La₃Ge₅ (Cmcm) by r²SCAN -> energy of formation -0.81 eV/atom
Ir₃In₂₉O₄₈ (R3̄) by HSE -> energy of formation -1.53 eV/atom
Au₃AgBa₄ (Pm) by r²SCAN -> energy of formation -0.66 eV/atom
VSbF₅ (C2/c) by r2SCAN+U -> energy of formation -2.64 eV/atom
GaAlIr₂Fe₂Hf₂ (P4̄m2), (1,1) superlattice by PET-OMat-S (machine-learned potential) -> energy of formation -0.65 eV/atom
FeDyO₃ orthoferrite by BLYP -> energy of formation -2.54 eV/atom; vs experiment: formation enthalpy = -1370 kJ/mol (298.15 K, solid-state electrochemical cells and DSC)
AlGaSeS₂ (P3c1) by r2SCAN+rVV10 -> energy of formation -0.97 eV/atom
ZnSiSb2 (I-42d) by r2SCAN+rVV10 -> energy of formation 0.00 eV/atom
V₃ZrBa₄O₁₂ (C2) by r2SCAN+U -> energy of formation -3.09 eV/atom
Al₂AgZr (P4/mmm) by optB88-vdW -> energy of formation -0.37 eV/atom
RbAgBrF (P-6m2) by r2SCAN+rVV10 -> energy of formation -1.64 eV/atom
AuSCl₅ (P2₁/c) by r2SCAN+rVV10 -> energy of formation -0.43 eV/atom